First-principles data

When unstrained NaS (R-3m) is measured, the volume is 26.23 Å³/atom (diffraction). DFT-PBEsol gives β-sodium disulfide ((0001) biaxial strain, ε = +1%) a mean atomic volume of 21.9 Å³ per atom.
DFT-r2SCAN predicts that MgZn5Se6 [#156] has a mean atomic volume of 23.3 Å³ per atom.
DFT-r2SCAN gives VAuGa [#11] a mean atomic volume of 15.7 Å³ per atom.
Measurements on BiCuS2 (Pnma) find a volume of 21.81 Å³/atom (diffraction). r²SCAN+rVV10 gives BiCuS2 [#166] a mean atomic volume of 26.7 Å³ per atom.
DFT-r2SCAN gives CrMn2Ru [P4/mmm] a mean atomic volume of 13.7 Å³ per atom.
BLYP gives NbRh2Al [#225] a mean atomic volume of 15.9 Å³ per atom.
r²SCAN+U gives Co3TeO8 [P1] a mean atomic volume of 9.3 Å³ per atom.
AM05 predicts that CsNaLiTaS4 [I-4] (at 1 GPa) has a mean atomic volume of 26.7 Å³ per atom.
PET-OMAD-S (machine-learned potential) predicts that MgCd3As8 [#21] has a mean atomic volume of 24.5 Å³ per atom.
DFT-r2SCAN predicts that GeV4S8 [#119] has a mean atomic volume of 18.1 Å³ per atom.
Experimentally, C8H5NO2 (P-1) has a volume of 10.58 Å³/atom (296 K, diffraction). r²SCAN+rVV10 predicts that C8H5NO2 [#2] has a mean atomic volume of 9.8 Å³ per atom.
Measurements on BaO2 (I4/mmm) find a volume of 16.52 Å³/atom (diffraction). DFT-r2SCAN predicts that BaO2 [P21/c] has a mean atomic volume of 17.6 Å³ per atom.